{"formula": "Rb2HgSe2", "sg": "Ibam, no. 72", "xc": "r2SCAN+rVV10", "formation energy [eV/atom]": -0.99}
{"formula": "ZrHf2Ta2Co", "sg": "I-4m2, no. 119", "xc": "SevenNet-0 (machine-learned potential)", "remark": "doubtful: it relaxed to a cell whose proportions differ from the given one's by over 8%", "formation energy [eV/atom]": -0.04}
{"formula": "Cd2Sn2AsSb3", "sg": "C2, no. 5", "xc": "LDA", "remark": "doubtful: it includes the strain energy of another functional's geometry", "formation energy [eV/atom]": 0.01}
{"formula": "CaMg5Pd6", "sg": "P2/m, no. 10", "xc": "r2SCAN", "formation energy [eV/atom]": -0.68}
{"formula": "KPb2Cl5", "sg": "P21/c, no. 14", "xc": "vdW-DF3-opt2", "remark": "it relaxed far from the starting structure", "formation energy [eV/atom]": -1.57}
{"formula": "HgSe", "sg": "P63/m", "xc": "r2SCAN+rVV10", "formation energy [eV/atom]": -0.13, "observed": "HgSe (F-43m): formation enthalpy -46 kJ/mol (298 K, thermochemical tables)"}
{"formula": "Co3CuInSn", "sg": "P3m1, no. 156", "xc": "RPA@PBEsol", "remark": "doubtful: it includes the strain energy of another functional's geometry", "formation energy [eV/atom]": 0.14}
{"formula": "RbNa(BH4)2", "sg": "P3m1, no. 156", "xc": "r2SCAN", "formation energy [eV/atom]": -0.41}